Calculated properties

1. 1T-platinum disulfide, +2% (10-10) biaxial strain: rVV10 V/N 19.5 A^3/atom [experiment: unstrained PtS2 (P-3m1): volume 18.26 Å³/atom (diffraction)]
2. TiCuB in Cmcm: DFT-LDA V/N 10.3 A^3/atom
3. TiCoNiZn in F-43m: r2SCAN meta-GGA V/N 12.3 A^3/atom
4. Fe3In in P63/mmc, magnetic configuration: parallel: r2SCAN meta-GGA V/N 14.2 A^3/atom
5. potassium peroxide (KO) in Cmce, uniaxial [100] strain of -1.5%: DFT (PBEsol) V/N 18.5 A^3/atom [experiment: unstrained KO (Cmce): volume 19.10 Å³/atom (diffraction)]
6. RbIrAsO6 in P312: MACE-MPA-0 (machine-learned potential) V/N 16.2 A^3/atom
7. Ta3Fe8In in P3m1: r2SCAN meta-GGA V/N 13.6 A^3/atom
8. Ho2PoS2 in Immm: HSE06+D3 V/N 29.0 A^3/atom